When C3H9NOSi (P2_1/c) is calculated with HSE, the theoretical bandgap is 5.83 eV.

When pyrite-type SiN2 (biaxially strained by +2.4% in the (001) plane) is calculated with SCAN+rVV10 (remark: doubtful), the hole effective mass mh* harmonically averaged over directions is 0.706 m_0.

When chalcopyrite InLiTe2 is calculated with HSE, the theoretical bandgap is 2.26 eV. Measurements on InLiTe2 (I-42d) find a band gap of 1.46 eV (chalcopyrite).

We ran r2SCAN+rVV10 on hexagonal magnesium (0001) covered by cubic vanadium dihydride (111) and found that its work of separation is 1.45 J/m², its shortest distance across the interface is 1.95 Å and its contact potential difference Φ(VH2) − Φ(Mg) is 0.613 eV.

We ran r2SCANh on Ga7InO12 (P-1) and found that its static relative permittivity is 10.5.

We ran r2SCAN with HSE06 band edges on a H interstitial defect in SnAlSbO6 (P-31c) (growth conditions giving the lowest defect formation energy) and found that its formation energy at the VBM for charge state +1 is -2.45 eV and its formation energy at the VBM for charge state 0 is 1.08 eV.

We ran SOGGA on Pd3CoSi8 (Cmmm) and found that its DOS near EF (about ±0.4 eV) is 0.243 states/eV per atom.

When TiHf2O6 (P4_2/mnm) is calculated with Boltzmann equation in r2SCAN, the proportion of κL due to wave-like phonon tunnelling at 300 K (Boltzmann equation, r2SCAN) is 8.00 %, the lattice thermal conductivity anisotropy ratio κ_max/κ_min at 300 K (BTE, r2SCAN) is 1.16, the minimum principal component of κph(300 K) from the BTE at the r²SCAN level is 7.11 W/mK, the mean phonon Γ/ω (r2SCAN, 300 K) is 3.2 % and the average κL (r2SCAN, 300 K) is 7.5 W/mK.

We ran a dielectric-dependent hybrid + spin-orbit coupling on β-Al1.5Ga0.5O3/β-Al0.75Ga1.25O3 on β-Al1.5Ga0.5O3(−201) (remark: this method failed a lab check: barrier for holes) and found that its valence band discontinuity ΔEv (positive if higher in β-Al1.5Ga0.5O3) is -0.248 eV.

We ran HSE on AlB2-type PuB2 (P6/mmm) (+3% uniaxial strain along [0001]) (remark: not the ground state) and found that its net spin moment is 1.56 μ_B/atom.

When SnNiRuSc (F-43m) is calculated with HSE, the wavenumber of the lowest-lying optical phonon at the Brillouin zone centre (negative if imaginary) is 150.1 cm-1.

When HfWSi (Pnma) is calculated with r²SCAN, the wavenumber of the lowest-lying optical phonon at the Brillouin zone centre (negative if imaginary) is 100.4 cm-1.

When CaYAg2 (P4/mmm) is calculated with r²SCAN, the ratio of absorption cross-section to particle volume for a small sphere suspended in water at wavelengths of 400 to 700 nm is 40 μm²/μm³ and the ratio of absorption cross-section to particle volume for a small sphere suspended in water at wavelengths of 700 to 1350 nm is 6.2 μm²/μm³.

When WV2Nb6 (P-1) is calculated with r²SCAN, the unscreened plasma frequency is 3.95 eV, the √⟨v_F²⟩ is 3.33 ×10⁵ m/s, the ρλ is 11.7 ×10⁻¹⁶ Ω m², the minimum plasma energy ħω_p is 3.61 eV, the maximum Drude plasma frequency is 4.36 eV and the figure of merit ρλ along the optimal transport axis is 9.52 ×10⁻¹⁶ Ω m².

When NbIr3 (Pm-3m) is calculated with r²SCAN, the lattice constant a is 3.899 Å, the density is 18.75 g cm⁻³, the mean nearest-neighbor separation is 2.757 Å, the shortest bond length from Nb to its first coordination sphere is 2.757 Å and the maximum first-shell Nb–neighbour separation r_max is 2.757 Å. Experimentally, it has a = 3.893 Å (diffraction) and a density of 18.8 g/cm³ (L12).

When PbRb6F12 (R-3) is calculated with r²SCAN, the volume per atom is 22.5 Å³/atom.

When hexagonal tungsten mononitride (0001) covered by fcc palladium (111) is calculated with r2SCAN+rVV10, the work of separation is 6.31 J/m², the shortest distance across the interface is 2.67 Å and the contact potential difference Φ(Pd) − Φ(WN) is -0.0788 eV.

When I4/m Ba2CaWO6(110) on Fm-3m BaO(100) is calculated with r2SCAN+rVV10, the work of separation is 1.07 J/m², the shortest distance across the interface is 1.99 Å and the interface dipole barrier is 2.21 eV.

When TlCs2Ge3F9 (P1) is calculated with r²SCAN, the static relative permittivity is 9.2.

We ran r²SCAN on Al12Pd7Y2 (P-6) and found that its imaginary part of the interband dielectric function at 0.5 eV is 80, its imaginary part of the interband dielectric function at 0.75 eV is 49, its imaginary part of the interband dielectric function at 1 eV is 40, its imaginary part of the interband dielectric function at 1.25 eV is 27, its imaginary part of the interband dielectric function at 1.5 eV is 20 and its imaginary part of the interband dielectric function at 2 eV is 18.

We ran LDA on TlSe-type GaInSe2 ((001) in-plane biaxial strain of +3.6%, no out-of-plane cell relaxation) and found that its theoretical bandgap is 0.00 eV.

We ran r²SCAN on Ba5Sb2O10 (Cmc2_1) and found that its electron mass parallel to the b-axis is 0.44 m_0, its me*[001] is 0.47 m_0 and its effective mass of electrons along the crystallographic a axis is 0.49 m_0.

We ran r²SCAN on sinoite (Si2ON2) and found that its dω_max/dP is 3.7 cm-1/GPa, its mode gamma of the highest-energy phonon is 0.46 and its B is 135 GPa.

We ran r²SCAN on the 119Sn Mössbauer spectrum of Pt6TlSn (P4/mmm) and found that its Sn IS vs. CaSnO3 or SnO2 is 1.40 mm/s, its nuclear quadrupole splitting of Sn is 0.14 mm/s, its EFG tensor eigenvalue Vzz for Sn is -1.65 ×10²¹ V/m² and its EFG asymmetry parameter η at the Sn site is 0.00.

We ran r²SCAN on the (0 1 0) surface of V7TiO12 (P1) (top layer 2 O, then 2 V, 2 V, 2 O and O) and found that its electron work function is 3.25 eV.

When Y2CuInSe4 (Cmcm) is calculated with r2SCAN+rVV10, the volume per atom is 25.0 Å³/atom.

When CuAgCdSiS2Te2 (C2) is calculated with HISS, the theoretical smallest valence-to-conduction band gap at the same k-point is 1.580 eV.

When InScBr4 (C2/m) is calculated with r2SCAN+rVV10, the in-plane me* is 1.1 m_0, the me* (DOS) is 3.0 m_0, the conduction band effective density of states Nc at 300 K is 1.3e+20 per cm³, the splitting between the lowest and second-lowest conduction bands is 0.84 eV, the hole effective mass is 0.79 m_0 and the in-plane mh* is 0.54 m_0.

When Sc2Mo2C3 (C2/m) is calculated with r²SCAN, the elastic modulus c11 is 290 GPa, the elastic modulus c12 is 82.9 GPa, the elastic modulus c13 is 140 GPa, the elastic modulus c22 is 335 GPa, the elastic modulus c23 is 73.6 GPa and the elastic modulus c33 is 399 GPa.

We ran r2SCAN shifted to the HSE06 gap on PaO5As (C2/c) and found that its refractive index n along [010] at λ = 589 nm is 1.77, its refractive index at 589 nm normal to the bc plane is 1.79 and its refractive index for 589 nm light polarised parallel to the c-axis is 1.88.

When NbSeS (P6_3mc) is calculated with r2SCAN+rVV10 shifted to the HSE06 gap, the static refractive index n(0) is 4.70, the electronic part of the relative permittivity (εel) is 22.1, the index of refraction at 589 nm is 2.87, the long-wavelength birefringence is 1.726, the Δn(589 nm) is 0.717 and the photon energy at which the direct absorption coefficient reaches 1 μm⁻¹ is 0.64 eV.

We ran r2SCAN+U on CoGdCsO3 (Cmcm) and found that its EFG tensor eigenvalue Vzz for Cs is 8.92 ×10²¹ V/m², its EFG asymmetry parameter η at the Cs site is 0.17, its size of the Cs NMR quadrupolar coupling CQ is 0.740 MHz, its highest nuclear quadrupole resonance frequency of cesium is 0.158 MHz, its EFG tensor eigenvalue Vzz for Gd is 21.4 ×10²¹ V/m² and its EFG asymmetry parameter η at the Gd site is 0.61.